Calculated properties

Crystal & Symmetry & experiment & Theory & Energy of formation [eV/atom] \\
\hline
Cs2UBr2Cl4 & I4/mmm, #139 & - & r2SCAN+U & -2.16 \\
C7H4Cu2N6 & P2_12_12_1, #19 & - & r2SCAN+rVV10 & 0.15 \\
LaZnPb & P6_3mc, #186 & - & DFT (PBEsol) & -0.45 \\
Cu3In3Al2As2Se6 & I-43m, #217 & - & r2SCAN+rVV10 & -0.57 \\
Al2GeSe & I-42d, #122 & - & PET-OMAD-S+D3(BJ) (machine-learned potential) & -0.26 \\
Pd2RuO6 & P42/mnm & - & DFT (r2SCAN) & -0.71 \\
Zr3Ru2Ag & P4/mmm, #123 & - & DFT (r2SCAN) & -0.46 \\
Ti5AlSb2 & I4/mcm, #140 & - & DFT (r2SCAN) & -0.57 \\
Pr7Ni8AlBi8 & F-43m, #216 & - & hybrid DFT (HSE06) & -0.72 \\
TiMnRuGa & F-43m, #216 & - & DFT (r2SCAN) & -0.49 \\
OF2 (oxygen difluoride) & Aea2, #41 & - & PBE0 & 0.06 \\
Cs6TiS4 & P6_3mc, #186 & - & r2SCAN+rVV10 & -1.33 \\
wolframite-type MnMoO4 & P2/c & MnMoO4 (C2/m): formation enthalpy = -1190 kJ/mol (298 K, thermochemical tables) & DFT (r2SCAN) & -2.16 \\
Ga4Al3As7 & R3m, #160 & - & PET-OMAD-S (machine-learned potential) & -0.36 \\
4H-niobium diselenide & - & - & r2SCAN+rVV10 & -0.99 \\
TiTa3C2 & P3m1 & - & DFT-LDA & -0.63 \\